{"formula": "tetragonal Y₆ZnGeN₈", "sg": "P4̄2m", "case": "Al_Ge defect, 1 in 4", "xc": "r²SCAN", "a [angstrom]": 5.103, "cell parameter along the c axis [angstrom]": 10.10, "mean distance between the dopant and its 4 nearest neighbours [angstrom]": 1.974, "per-atom volume change ΔV/V0 [%]": -0.176}
{"formula": "orthorhombic ordered Ir₂Si₀.₅Ge₀.₅", "sg": "Pmn2₁", "xc": "HSE", "formation enthalpy [eV atom⁻¹]": -0.42}
{"formula": "orthorhombic K₂ZrO₃ (potassium zirconate)", "sg": "Pnma", "case": "conduction electrons", "xc": "HSE06 + SOC", "S (300 K, doping 1e+18 cm⁻³) [μV/K]": -410, "S (300 K, doping 1e+19 cm⁻³) [μV/K]": -219, "S (300 K, doping 1e+20 cm⁻³) [μV/K]": -72}
{"formula": "orthorhombic Zr₂AlAs", "sg": "Amm2", "xc": "r²SCAN", "D(EF) [per eV per atom]": 0.27}
{"formula": "L12 CrPt₃", "sg": "Pm3̄m", "xc": "r²SCAN", "a [angstrom]": 3.915, "observed": "a = 3.873 Å (diffraction)"}
{"formula": "trigonal KNiCoCl₆", "sg": "P312", "xc": "r2SCAN+U+rVV10", "K 3p electron count per atom (filled states)": 6.0, "mean energy of the filled potassium 3p states measured from the valence band edge [eV]": -11.60, "Ni 3d electron count per atom (filled states)": 8.3, "mean energy of the filled nickel 3d states measured from the valence band edge [eV]": -2.85, "Co 3d electron count per atom (filled states)": 7.3, "mean energy of the filled cobalt 3d states measured from the valence band edge [eV]": -2.53}
{"formula": "monoclinic Sc₃AsS₂Se₄", "sg": "Cm", "case": "+2.25% uniaxial strain along [010], other dimensions held", "xc": "MACE-MPA-0+D3(BJ) (machine-learned potential)", "strain energy Es [meV atom⁻¹]": 3.644, "applied uniaxial stress (σ > 0 for tension) [GPa]": 2.325}
{"formula": "MoAl5", "sg": "P6322", "xc": "PET-MAD-S 1.6 (machine-learned potential)", "formation enthalpy [eV atom⁻¹]": -0.26}
{"formula": "orthorhombic Sr₂MgAs₂", "sg": "Cmc2₁", "case": "Se_As defect, site 4a at 0 0.44 0.8", "xc": "HSE", "remark": "further charges may be stable", "donor level (+1/0) above Ev [eV]": 1.82, "donor level (+1/0) below Ec [eV]": 0.03}
{"formula": "orthorhombic PrFe₂Ga₈", "sg": "Pbam", "xc": "r²SCAN", "net magnetisation without the 4f contribution [μB per formula unit]": 0.00}
{"formula": "cubic RuIrZnGa", "sg": "F4̄3m", "xc": "r²SCAN", "incompressibility [GPa]": 230}
{"formula": "monoclinic ordered LaP₀.₂₅As₀.₂₅Sb₀.₅", "sg": "P2/m", "case": "+0.5% uniaxial strain along [001]", "xc": "rev-vdW-DF2", "calculated VBM–CBM gap [eV]": 0.00}
{"formula": "tetragonal YZnSi", "sg": "I4₁md", "xc": "r²SCAN", "(ρλ)_max (worst transport axis) [×10⁻¹⁶ Ω m²]": 17.5}
{"formula": "tetragonal OsIr₃Al₅", "sg": "I4mm", "xc": "r²SCAN", "incompressibility [GPa]": 230}
{"formula": "rhombohedral SnS₂ (tin disulfide)", "sg": "R3̄m", "case": "Ni_Sn defect, site 6c at 0 0 0.44, in the growth that favours it most", "xc": "r2SCAN+rVV10 with HSE06 band edges", "remark": "further charges may be stable", "ΔEf(q = +2) with the Fermi energy at the VBM [eV]": 0.72, "ΔEf(q = 0) with the Fermi energy at the VBM [eV]": 0.99, "ΔEf(q = -1) with the Fermi energy at the VBM [eV]": 2.72, "ΔEf(q = -2) with the Fermi energy at the VBM [eV]": 5.06}
{"formula": "monoclinic ordered AgInSe₀.₅S₁.₅", "sg": "C2", "xc": "r2SCAN+rVV10 and r2SCAN", "largest squared electromechanical coupling factor for thickness-shear vibration [%]": 7.9, "maximum effective transverse piezoelectric stress constant of a clamped thin film [C m⁻²]": 0.46, "largest piezoelectric energy harvesting (PEH) figure of merit [GPa]": 2.3}
{"formula": "tetragonal Ti₅MoPt₄", "sg": "P4/mmm", "xc": "r²SCAN", "main component Vzz of the EFG tensor at Mo [×10²¹ V/m²]": 4.46, "Mo-site field-gradient asymmetry parameter": 0.04, "unsigned quadrupole coupling constant (QCC) of Mo [MHz]": 2.37, "maximum molybdenum nuclear quadrupole resonance (NQR) frequency [MHz]": 0.712}
{"formula": "Rb2LuScS4", "sg": "P-3m1", "xc": "SCAN+rVV10", "directionally averaged hole effective mass (harmonic mean) [m₀]": 0.611}
{"formula": "monoclinic Ta₅W", "sg": "C2/m", "xc": "r²SCAN", "elastic constant C44 [GPa]": 69.9, "elastic constant C55 [GPa]": 74.2, "elastic constant C66 [GPa]": 74.3, "elastic constant C15 [GPa]": -4.3, "elastic constant C25 [GPa]": 5.5, "elastic constant C35 [GPa]": -0.1}
{"formula": "PbZnMnF6", "sg": "P-31c", "xc": "r2SCAN+U", "density-of-states mass of conduction electrons [m₀]": 0.39, "effective density of states in the conduction band at 300 K [cm^-3]": 6.1e+18, "CB1–CB2 separation within the CBM spin channel [eV]": 1.07, "energy of the opposite-spin conduction band minimum above the CBM [eV]": 0.21, "hole effective mass mp* [m₀]": 4.1, "mdh* [m₀]": 3.3}
{"formula": "CaAg2Zn2", "sg": "I4/mmm", "xc": "r²SCAN", "unscreened Drude ħω_p [eV]": 6.58, "minimum unscreened plasma energy over polarizations [eV]": 6.46, "lowest plasmon energy [eV]": 8.59, "plasmonic figure of merit −ε′/ε″ at 633 nm": 2.1, "opaque-surface solar absorptance α_sol [%]": 16, "visible light transmittance of a 10 nm film [%]": 40}
{"formula": "rhombohedral Y₃Fe₂CoNi₆", "sg": "R3̄m", "xc": "r²SCAN", "main component Vzz of the EFG tensor at Ni [×10²¹ V/m²]": 2.29, "Ni-site field-gradient asymmetry parameter": 0.99, "unsigned quadrupole coupling constant (QCC) of Ni [MHz]": 8.97, "maximum nickel nuclear quadrupole resonance (NQR) frequency [MHz]": 5.17}
{"formula": "rhombohedral MoTeO₆", "sg": "R3̄", "case": "p-type carriers", "xc": "HSE06 + SOC", "peak τ-scaled power factor σS²/τ at 300 K [×10¹⁰ W/(m K² s)]": 21, "peak τ-scaled power factor σS²/τ at 600 K [×10¹⁰ W/(m K² s)]": 43, "peak τ-scaled power factor σS²/τ at 900 K [×10¹⁰ W/(m K² s)]": 58}
{"formula": "orthorhombic W₂C(010)/orthorhombic BeSiN₂(010) interface", "xc": "r2SCAN+rVV10", "minimum interfacial distance [angstrom]": 1.86, "interface dipole potential [eV]": 0.573}
{"formula": "monoclinic Hf₂TiS₆", "sg": "C2/m", "case": "Al_Hf defect, in the growth that favours it most", "xc": "r2SCAN+rVV10 with HSE06 band edges", "formation energy (EF = Eg/2) [eV]": 0.74}
{"formula": "Ag2CdSiTeS3", "sg": "Cm", "xc": "r²SCAN", "ρ_calc [g/cm^3]": 4.98, "energy relative to competing phases [meV atom⁻¹]": 72, "cohesion energy [eV atom⁻¹]": 3.28}
{"formula": "tetragonal CaZnSi", "sg": "I4₁md", "xc": "GGA-PBEsol", "wavenumber of the lowest-lying optical phonon at the Brillouin zone centre (negative if imaginary) [cm-1]": 109.5, "ab-plane electron-phonon resistivity at 300 K [micro-ohm cm]": 34.05, "phonon-limited electrical resistivity ρc at 300 K [micro-ohm cm]": 105.8, "e-ph coupling constant": 0.519, "electron mean free path at 300 K [nm]": 4.261}
{"formula": "Na4FePtO6", "sg": "C2", "xc": "r2SCAN+U", "average Na Bader charge [e]": 0.86, "average Fe Bader charge [e]": 1.89, "average Pt Bader charge [e]": 1.66, "average O Bader charge [e]": -1.17}
{"formula": "orthorhombic AgInF₅", "sg": "Immm", "xc": "r²SCAN", "net magnetization [μB/atom]": 0.00}
{"formula": "orthorhombic HfVAl", "sg": "Amm2", "xc": "r²SCAN", "D(EF) [per eV per atom]": 0.73}
{"formula": "cubic RbC₁₀", "sg": "Im3̄", "xc": "r²SCAN", "average Rb Bader charge [e]": 0.83, "average C Bader charge [e]": -0.08}
{"formula": "orthorhombic AgTiF₅", "sg": "Immm", "xc": "r2SCAN + SOC", "undoped conductivity σ along lattice vector a divided by scattering time τ at 900 K [×10¹⁸ per Ω m s]": 0.00030, "intrinsic σ/τ along b at 900 K [×10¹⁸ per Ω m s]": 0.00014, "intrinsic c-axis conductivity normalised by the relaxation time τ at 900 K [×10¹⁸ per Ω m s]": 0.00029}